Formula, Symmetry, System, observed, Theory, Result
NdYIn2Al4, P4/mmm, -, -, LDA+U, net magnetic moment 0.10 μB per atom
Y2RhSbO7, Imma, holes, -, r2SCAN+SOC, Seebeck coefficient at 900 K (doping 1e+18 per cm³) 698 μV/K; Seebeck coefficient at 900 K (doping 1e+19 per cm³) 506 μV/K; Seebeck coefficient at 900 K (doping 1e+20 per cm³) 309 μV/K; Seebeck coefficient at 900 K (doping 1e+21 per cm³) 122 μV/K
BaMgAl2Si, Imm2, "(100) surface, 9.0 Å film", -, r2SCAN+D3(BJ), density of states within about 0.2 eV of the Fermi level 0.302 states/eV per atom
Al₅Ni₂Ti₄, No. 10, -, -, DFT (r2SCAN), field gradient Vzz (Ni) 4.56 ×10²¹ V/m²; field gradient's asymmetry (Ni) 0.71; quadrupole coupling size (Ni) 17.9 MHz; highest NQR line (Ni) 9.65 MHz
Au₂Pd₅Te, No. 139, -, -, DFT (r2SCAN), nearest neighbours (Pd–Pd) 2.80 Å; nearest neighbours (Pd–Te) 2.80 Å; nearest neighbours (Pd–Au) 2.83 Å
Y₀.₇₅Ca₀.₂₅PtGe₂, No. 71, random solid solution, -, DFT (r2SCAN), mixing energy -3.6 meV/atom; interaction parameter -0.077 eV per shared site; density 8.92 g/cm³; volume above Vegard's law 0.0 %
Zn₂AuZr, No. 63, -, -, DFT (r2SCAN), shear modulus 44.3 GPa; Young's modulus 119 GPa; Poisson ratio 0.34; density 10.3 g/cm³; hydrostatic bulk modulus 125 GPa; universal anisotropy index 0.72
Sc₂NdNa₃Te₆, No. 12, "magnesium at the sodium position (Mg_Na), Wyckoff 2a (0, 0, 0), at the chemical potential limit that most favors the defect", -, r2SCAN+rVV10 with HSE06 band edges, formation energy with Fermi level at valence band top (charge +1) -0.87 eV; formation energy with Fermi level at valence band top (charge 0) 0.62 eV
Ag₃TeO₃F₃, No. 146, -, -, DFT-PBEsol, formation energy -0.89 eV per atom
Ba3Mn2O8, R-3m, -, -, r2SCAN+U, largest atomic moment 1.53 μB; magnetisation 0.00 T; lead of parallel spins over the best other order -2 meV per magnetic atom
C₆H₈ClNO₂, No. 14, -, -, r2SCAN+rVV10, nearest neighbours (H–O) 0.99 Å; nearest neighbours (H–N) 1.04 Å; nearest neighbours (C–H) 1.08 Å; nearest neighbours (C–N) 1.34 Å; nearest neighbours (H–Cl) 2.03 Å
LiCu3TiS4, P-43m, -, "band gap = 2.23 eV (powder, diffuse reflectance)", hybrid DFT (HSE06), calculated band gap 2.58 eV